composition, source, unit cell volume [Å³]
"Mo (Im-3m, 2 atoms per cell, X-ray powder camera)", experimental, 31.14
"Mg2Sn (Fm-3m, Z = 4, 300 K)", experimental, 309.6
"GdLu3S6 (P21/m, 20 atoms per cell, diffraction)", experimental, 450.9
"FeS (α (low-temperature), hP24, P-62c, 24 atoms per cell)", experimental, 362.1
"Cs8Ta6O19 (I4/m, 66 atoms per cell, diffraction)", experimental, 1364
"V3Sb (Pm-3n, 8 atoms per cell, polycrystal, powder X-ray diffraction)", experimental, 120.4
"PuS (NaCl type, Fm-3m, 8 atoms per cell)", experimental, 169.8
"Nb10Ge7 (superstructure of Mn5Si3 (D8_8) type, P-3m1, 51 atoms per cell, electron diffraction)", experimental, 831.3